First-principles data

monoclinic Tl2CS3 [C2/c, No. 15] / r²SCAN+rVV10 / mean atomic volume 23.7 A^3/atom
hexagonal intermetallic MoCo3 [P-6m2, No. 187] / r2SCAN / mean atomic volume 12.1 A^3/atom; vs measured: MoCo3 (P63/mmc): volume 11.69 Å³/atom (diffraction)
monoclinic Sr4AsBr5 [C2/m, No. 12] / mBEEF / mean atomic volume 37.4 A^3/atom
rhombohedral iridium sulfide (Ir2S3) [R-3c, No. 167] / r²SCAN+rVV10 / mean atomic volume 16.2 A^3/atom
monoclinic lithium scandium osmium oxide (Li2ScOsO6) [P21/c, No. 14] / r2SCAN / mean atomic volume 10.3 A^3/atom
trigonal sodium thallium tin fluoride (NaTlSnF6) [P312, No. 149] / r2SCAN / mean atomic volume 18.5 A^3/atom
triclinic zinc indium gallium germanide (Zn2In2GaGe) [P1, No. 1] / PBEsol / mean atomic volume 19.5 A^3/atom
Rb3NbBr6 [P21/c] / r²SCAN+rVV10 / mean atomic volume 35.9 A^3/atom
triclinic C4N5Se3 [P-1, No. 2], (001) biaxial strain, ε = -2% / r²SCAN+D3(BJ) / mean atomic volume 14.2 A^3/atom
hexagonal GaYCO [P63mc, No. 186] / MS-B86bl / mean atomic volume 13.8 A^3/atom
trigonal zirconium niobium gallium carbide (ZrNbGaC) [P3m1, No. 156], ordering with P3m1 symmetry, 33% of pairs unlike / PBEsol / mean atomic volume 15.2 A^3/atom
Am2O2Cl [P-3m1] / r2SCAN / mean atomic volume 19.5 A^3/atom
CaFeO2Br [C2/m] / r²SCAN+U / mean atomic volume 17.3 A^3/atom
C15H13ClN2O2S [P-1] / r²SCAN+rVV10 / mean atomic volume 10.1 A^3/atom
rhombohedral SnB2VO6 [R-3, No. 148] / HSE06 / mean atomic volume 10.9 A^3/atom
AlB2-type ZrB2 / LDA / mean atomic volume 9.9 A^3/atom; vs measured: volume 10.18 Å³/atom (diffraction)
monoclinic ordered Sn0.4Si0.4Ge0.2 [Cm, No. 8] / PBEsol / mean atomic volume 25.8 A^3/atom
orthorhombic ordered YSc0.5In0.5N2 [Cmmm, No. 65] / PET-MAD-S 1.6 (machine-learned potential) / mean atomic volume 13.5 A^3/atom
monoclinic tantalum molybdenum vanadium carbide (TaMoV2C2) [Pm, No. 6] / HSE06 / mean atomic volume 11.8 A^3/atom
orthorhombic intermetallic V6RuMo [Amm2, No. 38] / r2SCAN / mean atomic volume 13.5 A^3/atom
NiIn2 [Fm-3m], -1% biaxial strain in the (001) plane / PBEsol / mean atomic volume 19.0 A^3/atom
monoclinic magnesium vanadium nitride (MgVN2) [P2/c, No. 13] / r2SCAN / mean atomic volume 9.4 A^3/atom
Li2YO6I [R-3], at 8 GPa / vdW-DF-C09 / mean atomic volume 11.1 A^3/atom
monoclinic Pt2TiS5Se [Cm, No. 8] / PET-OMat-S+D3(BJ) (machine-learned potential) / mean atomic volume 18.3 A^3/atom
orthorhombic Mn2SiO4 [Pnma, No. 62] / r²SCAN+U / mean atomic volume 11.6 A^3/atom; vs measured: volume 11.61 Å³/atom (diffraction)
tetragonal magnesium gold antimonide (MgAuSb) [I-4c2, No. 120] / r²SCAN+rVV10 / mean atomic volume 21.8 A^3/atom
trigonal calcium palladium carbide (CaPd5C3) [P3, No. 143] / r2SCAN / mean atomic volume 14.1 A^3/atom
tetragonal yttrium iron aluminum germanide (Y2FeAl4Ge2) [I4/mmm, No. 139] / r2SCAN / mean atomic volume 18.6 A^3/atom
monoclinic lead ytterbium bromide (PbYbBr4) [P2/m, No. 10] / r²SCAN+rVV10 / mean atomic volume 33.3 A^3/atom
α-PbO2, +1% strain applied along the [100] axis / PBEsol / mean atomic volume 13.7 A^3/atom; vs measured: unstrained PbO2 (Pbcn): volume 13.49 Å³/atom (diffraction)
orthorhombic Pb2Sn2CGe3 [Pmm2, No. 25] / r2SCAN / mean atomic volume 26.7 A^3/atom
cubic sodium calcium antimonide (NaCaSb) [F-43m, No. 216] / PBEsol / mean atomic volume 32.5 A^3/atom